Simulation summary

Pd3Cu7(100) surface (C2/m), 6.4 Å film; HISS (remark: doubtful: it includes the strain energy of another functional's geometry); surface energy σ: 1.52 J/m^2
Ca2ErTaO6 (R3); DFT-r2SCAN (remark: without LO-TO splitting); maximum zone-center phonon frequency (no LO-TO splitting): 737 cm-1
Sc5Ni2 (C2/c); anisotropic Eliashberg theory in r2SCAN; anisotropic Eliashberg Tc (r2SCAN): 4.3 K
GaSe2 (Pm); r2SCAN+rVV10; hole mass along the b-axis: 0.26 m_e; m*h (∥ [101]): 1.2 m_e; mh* at 11° from [10−1]: 12 m_e
beta-Ga2Se3 (Cc), Se on Ga's site, site 4a at 0.03 0.25 0.5; DD-RSH-CAM (remark: further charges may be stable); (3+/+) CTL above the VBM: 0.58 eV; (3+/+) CTL below the CBM: 1.94 eV; (+/0) CTL above the VBM: 0.60 eV; (+/0) CTL below the CBM: 1.92 eV; (0/-) CTL above the VBM: 0.81 eV; (0/-) CTL below the CBM: 1.71 eV
21R-carborundum, Ni_{Si} center, site 3a at 0 0 0.24; r2SCAN with HSE06 band edges; (-/2-) CTL above the VBM: 2.63 eV; (-/2-) CTL below the CBM: 0.10 eV
TiNb3Sn2B2 (P3m1); DFT-r2SCAN; elastic constant C11: 242 GPa; elastic constant C12: 96.0 GPa; elastic constant C13: 106 GPa; elastic constant C33: 267 GPa; elastic constant C44: 114 GPa; elastic constant C14: 2.8 GPa
FeNb4C2S4 (P2/m); DFT-r2SCAN; S 3p-band center vs. EF (occupied states): -4.35 eV
CaTa4O11 (P6322), (10-10) surface, ending in 2 O over 2 O and 2 Ta, from the bulk band edges; DFT-r2SCAN; E_vac − E_VBM: 7.16 eV
Ni2PbO4 (Fd-3m); DFT-r2SCAN (remark: without LO-TO splitting); maximum zone-center phonon frequency (no LO-TO splitting): 568 cm-1
CaPd2AsP3 (Imm2); revTPSS (remark: doubtful: it includes the strain energy of another functional's geometry); E_mix (ref. CaPd2P4 and CaPd2As4, both I4/mmm): 17.16 meV/atom
ZnNi4O5 (Immm); r2SCAN+U (remark: without LO-TO splitting); maximum zone-center phonon frequency (no LO-TO splitting): 538 cm-1
α-Bi2O3 (P21/c), F on O's site, site 4e at 0.28 0.2 0.21; r2SCAN with HSE06 band edges; zero-phonon line for hole capture in charge state -1: 2.51 eV; relaxation energy for hole capture in charge state -1: 0.68 eV; avg. phonon energy (h⁺ capture at q = -1): 38 meV; classical hole capture barrier (q = -1): 1.24 eV; peak emission energy Eem for hole capture at charge -1 (if radiative): 1.84 eV; emission bandwidth at 300 K for hole capture by a center of charge -1: 0.48 eV
Bi2OS2 (P4/nmm), at 8 GPa; HSE06+D3; calculated direct gap Eg,dir: 1.143 eV [lab value: Bi2OS2 (P4/nmm): optical gap 0.99 eV (from a Tauc plot that assumes a direct transition, at an unstated temperature, by diffuse reflectance, on a powder)]
GaN–a-Si0.8Ta0.2O1.28N0.55 interface; DFT-r2SCAN (remark: a learned potential made the glass); dielectric film density: 3.555 g/cc; insulator's high-frequency relative permittivity ε∞: 2.974
NaCa2IO6 (P21/c), N_{O} center, site 4e at 0.18 0.17 0.45; r2SCAN with HSE06 band edges; number of unpaired spins in charge state +1: 2; number of unpaired spins in charge state 0: 1; number of unpaired spins in charge state -1: 0.00
titanium(II) bromide (TiBr2) (P-3m1); r2SCAN+U+rVV10; average volume of titanium atoms by Bader partitioning: 12.6 Å^3; average volume of bromine atoms by Bader partitioning: 34.5 Å^3
Zr3Si (P42/n); DFT-r2SCAN; rms thermal displacement of Zr atoms parallel to c at 298 K: 0.078 Å; root mean square atomic displacement (Zr, ⊥ c, 298 K): 0.074 Å; rms thermal displacement of Si atoms parallel to c at 298 K: 0.073 Å; root mean square atomic displacement (Si, ⊥ c, 298 K): 0.074 Å
TiNbCu (P4/nmm); HISS+SOC; calculated energy gap: 0.00 eV
CuAlSeS (I212121); DFT-r2SCAN; principal component of the electric field gradient at the copper site: -1.57 ×10²¹ V/m²; copper electric field gradient (EFG) asymmetry parameter: 0.02; Cu NQCC (absolute value): 8.36 MHz; frequency of the uppermost Cu NQR line: 4.18 MHz; principal component of the electric field gradient at the aluminum site: 0.26 ×10²¹ V/m²; aluminum electric field gradient (EFG) asymmetry parameter: 0.52
La3YSn2 (Ibam); DFT-r2SCAN; site-projected magnetic moment of Y: 0.49 μ_B; site-projected magnetic moment of Sn: -0.03 μ_B
TiGe2O6 (C2/c); DFT-r2SCAN; net spin moment: 0.00 μ_B/atom
Rb2CdSnSe4 (I-42m); r2SCAN+rVV10; per-atom electron population of the occupied Rb(4p) states: 6.0; occupied Rb 4p band center relative to the valence band maximum: -10.31 eV; per-atom electron population of the occupied Cd(4d) states: 10; occupied Cd 4d band center relative to the valence band maximum: -7.61 eV; per-atom electron population of the occupied Sn(5s) states: 1.3; occupied Sn 5s band center relative to the valence band maximum: -7.39 eV
HoFe4Ge2 (P42/mnm); DFT-r2SCAN; enthalpy of formation: -0.28 eV/atom